Simulation summary

FeAsS (space group P21/c), P = 4.5 GPa | PET-OMAD-S (machine-learned potential) | lowest optical phonon at the zone centre (negative if imaginary): 141.9 cm⁻¹ | mean linear thermal expansion coefficient at 300 K: 7.356 10⁻⁶/K | mean Grüneisen parameter at 300 K: 1.444 | heat capacity at constant pressure at 300 K: 63.63 J/(mol K) | entropy at 298.15 K: 60.75 J/(mol K) [expt.: FeAsS (P21/c) at ambient pressure: linear thermal expansion coefficient 10.3 10⁻⁶/K (300 to 673 K, in situ synchrotron X-ray diffraction); FeAsS (arsenopyrite, P21/c) at ambient pressure: heat capacity 68.44 J/(mol K) (298 K), standard entropy 68.5 J/(mol K) (298 K)]
CaAuP (space group P63/mmc) | r2SCAN | lowest optical phonon at the zone centre (negative if imaginary): 57.48 cm⁻¹ | mean linear thermal expansion coefficient at 300 K: 14.67 10⁻⁶/K | thermal expansion coefficient across the c axis at 300 K: 12.22 10⁻⁶/K | thermal expansion coefficient along the c axis at 300 K: 19.56 10⁻⁶/K | mean Grüneisen parameter at 300 K: 1.700 | heat capacity at constant pressure at 300 K: 72.00 J/(mol K)
cristobalite-like BPO4, P = 12 GPa | r2SCAN | lowest optical phonon at the zone centre (negative if imaginary): 299.9 cm⁻¹ | mean linear thermal expansion coefficient at 300 K: 4.953 10⁻⁶/K | mean Grüneisen parameter at 300 K: 0.649 | heat capacity at constant pressure at 300 K: 73.74 J/(mol K) | entropy at 298.15 K: 53.988 J/(mol K) [expt.: BPO4 (I-4) at ambient pressure: linear thermal expansion coefficient 9 10⁻⁶/K (298 to 1273 K)]
MgGa2SiN4 (space group I-42m) | PET-OMAD-S (machine-learned potential) | lowest optical phonon at the zone centre (negative if imaginary): 195.6 cm⁻¹ | mean linear thermal expansion coefficient at 300 K: 4.169 10⁻⁶/K | mean Grüneisen parameter at 300 K: 0.880 | heat capacity at constant pressure at 300 K: 134.56 J/(mol K) | entropy at 298.15 K: 114.72 J/(mol K)
LaTeF (space group P4/nmm) | PBEsol | lowest optical phonon at the zone centre (negative if imaginary): 72.60 cm⁻¹ | mean linear thermal expansion coefficient at 300 K: 15.82 10⁻⁶/K | thermal expansion coefficient across the c axis at 300 K: 16.93 10⁻⁶/K | thermal expansion coefficient along the c axis at 300 K: 13.61 10⁻⁶/K | mean Grüneisen parameter at 300 K: 2.055 | heat capacity at constant pressure at 300 K: 73.56 J/(mol K)
chalcopyrite BeSiN2 | PET-OMAD-S (machine-learned potential) | lowest optical phonon at the zone centre (negative if imaginary): 423.6 cm⁻¹ | mean linear thermal expansion coefficient at 300 K: 3.185 10⁻⁶/K | mean Grüneisen parameter at 300 K: 0.821 | heat capacity at constant pressure at 300 K: 52.12 J/(mol K) | entropy at 298.15 K: 30.256 J/(mol K)
TiPtSi (space group Pnma) | r2SCAN | lowest optical phonon at the zone centre (negative if imaginary): 76.13 cm⁻¹ | mean linear thermal expansion coefficient at 300 K: 7.823 10⁻⁶/K | mean Grüneisen parameter at 300 K: 1.925 | heat capacity at constant pressure at 300 K: 67.23 J/(mol K) | entropy at 298.15 K: 80.64 J/(mol K)
Ir2Ni (space group Immm) | PBEsol | lowest optical phonon at the zone centre (negative if imaginary): 152.4 cm⁻¹ | mean linear thermal expansion coefficient at 300 K: 7.064 10⁻⁶/K | mean Grüneisen parameter at 300 K: 2.288 | heat capacity at constant pressure at 300 K: 74.10 J/(mol K) | entropy at 298.15 K: 99.00 J/(mol K)
wurtzite MgSe | r2SCAN | lowest optical phonon at the zone centre (negative if imaginary): 60.61 cm⁻¹ | mean linear thermal expansion coefficient at 300 K: 5.400 10⁻⁶/K | thermal expansion coefficient across the c axis at 300 K: 6.841 10⁻⁶/K | thermal expansion coefficient along the c axis at 300 K: 2.518 10⁻⁶/K | mean Grüneisen parameter at 300 K: 0.561 | heat capacity at constant pressure at 300 K: 45.96 J/(mol K) [expt.: MgSe (rock salt, Fm-3m): heat capacity 47.98 J/(mol K) (298 K)]
InNiBi (space group F-43m) | PET-OMAD-S (machine-learned potential) | lowest optical phonon at the zone centre (negative if imaginary): 119.7 cm⁻¹ | mean linear thermal expansion coefficient at 300 K: 13.57 10⁻⁶/K | mean Grüneisen parameter at 300 K: 1.750 | heat capacity at constant pressure at 300 K: 74.37 J/(mol K) | entropy at 298.15 K: 127.14 J/(mol K)
BeSnSb2 (space group I-42d) | r2SCAN | lowest optical phonon at the zone centre (negative if imaginary): 60.36 cm⁻¹ | mean linear thermal expansion coefficient at 300 K: 5.991 10⁻⁶/K | mean Grüneisen parameter at 300 K: 0.709 | heat capacity at constant pressure at 300 K: 89.96 J/(mol K) | entropy at 298.15 K: 136.56 J/(mol K)
CrMn2Si (space group Fm-3m) | r2SCAN | lowest optical phonon at the zone centre (negative if imaginary): 200.8 cm⁻¹ | mean linear thermal expansion coefficient at 300 K: 7.394 10⁻⁶/K | mean Grüneisen parameter at 300 K: 1.896 | heat capacity at constant pressure at 300 K: 88.16 J/(mol K) | entropy at 298.15 K: 84.72 J/(mol K)
PtPdSi (space group F-43m) | LDA | lowest optical phonon at the zone centre (negative if imaginary): 184.2 cm⁻¹ | mean linear thermal expansion coefficient at 300 K: 8.074 10⁻⁶/K | mean Grüneisen parameter at 300 K: 2.078 | heat capacity at constant pressure at 300 K: 69.99 J/(mol K) | entropy at 298.15 K: 92.52 J/(mol K)
In3AlAs2Sb2 (space group Fmm2) | PET-OMAD-S (machine-learned potential) | lowest optical phonon at the zone centre (negative if imaginary): 45.59 cm⁻¹ | mean linear thermal expansion coefficient at 300 K: 5.083 10⁻⁶/K | mean Grüneisen parameter at 300 K: 0.573 | heat capacity at constant pressure at 300 K: 189.84 J/(mol K) | entropy at 298.15 K: 316.24 J/(mol K)
ZrS2 (space group P21/m) | PBEsol | lowest optical phonon at the zone centre (negative if imaginary): 102.4 cm⁻¹ | mean linear thermal expansion coefficient at 300 K: 8.842 10⁻⁶/K | mean Grüneisen parameter at 300 K: 1.115 | heat capacity at constant pressure at 300 K: 67.74 J/(mol K) | entropy at 298.15 K: 80.25 J/(mol K) [expt.: ZrS2 (P-3m1): linear thermal expansion coefficient 11.7 10⁻⁶/K (300 to 1273 K), heat capacity 68.8 J/(mol K) (298 K), standard entropy 18.7 cal/(mol K) (298 K)]
SrAuO2 (space group C2/m) | PET-OMAD-S (machine-learned potential) | lowest optical phonon at the zone centre (negative if imaginary): 52.74 cm⁻¹ | mean linear thermal expansion coefficient at 300 K: 11.35 10⁻⁶/K | mean Grüneisen parameter at 300 K: 1.310 | heat capacity at constant pressure at 300 K: 86.24 J/(mol K) | entropy at 298.15 K: 114.96 J/(mol K)
PtP2 (space group C2/c) | PBEsol | lowest optical phonon at the zone centre (negative if imaginary): 104.2 cm⁻¹ | mean linear thermal expansion coefficient at 300 K: 4.934 10⁻⁶/K | mean Grüneisen parameter at 300 K: 0.857 | heat capacity at constant pressure at 300 K: 62.58 J/(mol K) | entropy at 298.15 K: 70.68 J/(mol K)
CrB-type NiB | PET-OMAD-S (machine-learned potential) | lowest optical phonon at the zone centre (negative if imaginary): 209.4 cm⁻¹ | mean linear thermal expansion coefficient at 300 K: 7.976 10⁻⁶/K | mean Grüneisen parameter at 300 K: 1.643 | heat capacity at constant pressure at 300 K: 37.42 J/(mol K) | entropy at 298.15 K: 34.12 J/(mol K) [expt.: heat capacity 34.63 J/(mol K) (298.15 K), standard entropy 30.1 J/(mol K) (298 K)]
AgCuAl2 (space group Pmmm) | PBEsol | lowest optical phonon at the zone centre (negative if imaginary): 61.46 cm⁻¹ | mean linear thermal expansion coefficient at 300 K: 20.79 10⁻⁶/K | mean Grüneisen parameter at 300 K: 2.556 | heat capacity at constant pressure at 300 K: 98.76 J/(mol K) | entropy at 298.15 K: 138.32 J/(mol K)
In4PAsSb2 (space group P-42m) | r2SCAN | lowest optical phonon at the zone centre (negative if imaginary): 46.85 cm⁻¹ | mean linear thermal expansion coefficient at 300 K: 5.092 10⁻⁶/K | mean Grüneisen parameter at 300 K: 0.620 | heat capacity at constant pressure at 300 K: 190.56 J/(mol K) | entropy at 298.15 K: 318.72 J/(mol K)
TiB (space group Pnma) | PBEsol | lowest optical phonon at the zone centre (negative if imaginary): 253.2 cm⁻¹ | mean linear thermal expansion coefficient at 300 K: 5.644 10⁻⁶/K | mean Grüneisen parameter at 300 K: 1.296 | heat capacity at constant pressure at 300 K: 36.00 J/(mol K) | entropy at 298.15 K: 27.44 J/(mol K) [expt.: linear thermal expansion coefficient 8.6 10⁻⁶/K, standard entropy 30 J/(mol K) (298 K)]
Sc4AsTe3 (space group Cmmm) | PET-OMAD-S (machine-learned potential) | lowest optical phonon at the zone centre (negative if imaginary): 57.50 cm⁻¹ | mean linear thermal expansion coefficient at 300 K: 16.04 10⁻⁶/K | mean Grüneisen parameter at 300 K: 2.055 | heat capacity at constant pressure at 300 K: 194.88 J/(mol K) | entropy at 298.15 K: 279.92 J/(mol K)
GaAl3Sb3As (space group Pm) | PBEsol | lowest optical phonon at the zone centre (negative if imaginary): 43.78 cm⁻¹ | mean linear thermal expansion coefficient at 300 K: 4.895 10⁻⁶/K | mean Grüneisen parameter at 300 K: 0.600 | heat capacity at constant pressure at 300 K: 183.84 J/(mol K) | entropy at 298.15 K: 265.52 J/(mol K)
Ta3Cu (space group Pm-3n) | r2SCAN | lowest optical phonon at the zone centre (negative if imaginary): 64.89 cm⁻¹ | mean linear thermal expansion coefficient at 300 K: 8.064 10⁻⁶/K | mean Grüneisen parameter at 300 K: 1.918 | heat capacity at constant pressure at 300 K: 101.04 J/(mol K) | entropy at 298.15 K: 162.88 J/(mol K)
Hf3TaC4 (space group Pmmm) | r2SCAN | lowest optical phonon at the zone centre (negative if imaginary): 107.3 cm⁻¹ | mean linear thermal expansion coefficient at 300 K: 5.574 10⁻⁶/K | mean Grüneisen parameter at 300 K: 1.786 | heat capacity at constant pressure at 300 K: 151.52 J/(mol K) | entropy at 298.15 K: 160.08 J/(mol K)
otavite (CdCO3) (space group R-3c), at 6 GPa | r2SCAN | lowest optical phonon at the zone centre (negative if imaginary): 58.37 cm⁻¹ | mean linear thermal expansion coefficient at 300 K: 4.733 10⁻⁶/K | mean Grüneisen parameter at 300 K: 0.728 | heat capacity at constant pressure at 300 K: 79.25 J/(mol K) | entropy at 298.15 K: 92.90 J/(mol K) [expt.: CdCO3 (R-3c) at ambient pressure: heat capacity 82.4 J/(mol K) (298 K), standard entropy 25.2 cal/(mol K) (298 K); CdCO3 (calcite type, R-3c) at ambient pressure: linear thermal expansion coefficient 18.98 10⁻⁶/K (along c, 298 K)]
L12 ZrRh3 | PET-OMAD-S (machine-learned potential) | lowest optical phonon at the zone centre (negative if imaginary): 155.4 cm⁻¹ | mean linear thermal expansion coefficient at 300 K: 10.08 10⁻⁶/K | mean Grüneisen parameter at 300 K: 2.425 | heat capacity at constant pressure at 300 K: 96.72 J/(mol K) | entropy at 298.15 K: 130.36 J/(mol K)
HgSiN2 (space group I-42d) | PBEsol | lowest optical phonon at the zone centre (negative if imaginary): 78.63 cm⁻¹ | mean linear thermal expansion coefficient at 300 K: 5.043 10⁻⁶/K | mean Grüneisen parameter at 300 K: 1.194 | heat capacity at constant pressure at 300 K: 69.24 J/(mol K) | entropy at 298.15 K: 80.64 J/(mol K)
Y2Se2Te (space group Immm) | PBEsol | lowest optical phonon at the zone centre (negative if imaginary): 35.71 cm⁻¹ | mean electronic relative permittivity: 8.221 | mean linear thermal expansion coefficient at 300 K: 8.460 10⁻⁶/K | mean Grüneisen parameter at 300 K: 0.741 | heat capacity at constant pressure at 300 K: 120.95 J/(mol K) | entropy at 298.15 K: 206.50 J/(mol K)
BeO (space group P63/m) | PBEsol | lowest optical phonon at the zone centre (negative if imaginary): 238.2 cm⁻¹ | heat capacity at constant pressure at 300 K: 26.84 J/(mol K) | entropy at 298.15 K: 16.758 J/(mol K) [expt.: BeO (P63mc): heat capacity 25.6 J/(mol K) (298.15 K, evaluated compilation); BeO (hexagonal, P63mc): standard entropy 3.37 cal/(mol K)]
pyrite-type RuS2 (space group Pa-3) | r2SCAN | lowest optical phonon at the zone centre (negative if imaginary): 176.1 cm⁻¹ | mean linear thermal expansion coefficient at 300 K: 6.541 10⁻⁶/K | mean Grüneisen parameter at 300 K: 1.555 | heat capacity at constant pressure at 300 K: 62.64 J/(mol K) | entropy at 298.15 K: 56.79 J/(mol K) [expt.: heat capacity 14.861 cal/(mol K) (298 K), standard entropy 56.04 J/(mol K) (powder, 298.15 K, adiabatic calorimetry)]
IrPt3 (space group Pmmm) | PBEsol | lowest optical phonon at the zone centre (negative if imaginary): 83.20 cm⁻¹ | mean linear thermal expansion coefficient at 300 K: 7.672 10⁻⁶/K | mean Grüneisen parameter at 300 K: 2.550 | heat capacity at constant pressure at 300 K: 102.28 J/(mol K) | entropy at 298.15 K: 157.56 J/(mol K)